DFT results

When a C-for-N substitution in Ti3TaN (#221) (1 in every 8 substituted) is calculated with r2SCAN meta-GGA, the N(E) within ~0.4 eV of EF is 0.616 states/eV per atom.
Measurements on RbI (Fm-3m) find a volume of 49.21 Å³/atom (diffraction). When NaCl-type rubidium iodide is calculated with revPBE+D3, the volume is 50.3 Å3/atom.
We ran HSE12s on LaSc2Cu (#99) (remark: without LO-TO splitting) and found that its highest optical phonon frequency at Γ is 196 cm⁻¹.
We ran r2SCAN meta-GGA on FeCo3 (P21/m) and found that its electron occupation of the 3d subshell per iron atom is 6.7, its normalized first moment of the occupied Fe 3d projected density of states about EF is -3.14 eV, its electron occupation of the 3d subshell per cobalt atom is 7.7 and its normalized first moment of the occupied Co 3d projected density of states about EF is -3.22 eV.
When electron transport in tetraindium triselenide (In4Se3) (#58) is calculated with r²SCAN with spin–orbit coupling (remark: The undoped crystal's own electrons and holes change the coefficient by 10 μV/K or more up to 10¹⁸ per cm³ at 600 K and up to 10¹⁹ at 900 K, and the second set's often at heavier doping and lower temperature too. Those values hang on the gap, and on giving electrons and holes the same relaxation time. r2SCAN usually makes a gap too narrow. HSE06 gives these bands a gap of 0.59 eV), the S (300 K, doping 1e+18 cm⁻³) is -285 μV/K, the S (300 K, doping 1e+19 cm⁻³) is -111 μV/K and the S (300 K, doping 1e+20 cm⁻³) is -48 μV/K.
When MnRuIrGe (#216) is calculated with r2SCAN meta-GGA, the dNN(Mn–Ir) is 2.61 Å, the dNN(Mn–Ru) is 2.61 Å and the dNN(Ru–Ge) is 2.61 Å.
When HgZn2Se3 (#5) is calculated with Stillinger-Weber (force field), the bulk modulus B0 is 108 GPa.
We ran r²SCAN+rVV10 on KLiBa2Ge4Te (#111) and found that its density is 4.13 g/cm³, its ΔE vs. competing phases is 208 meV/atom and its E_coh is 3.50 eV per atom.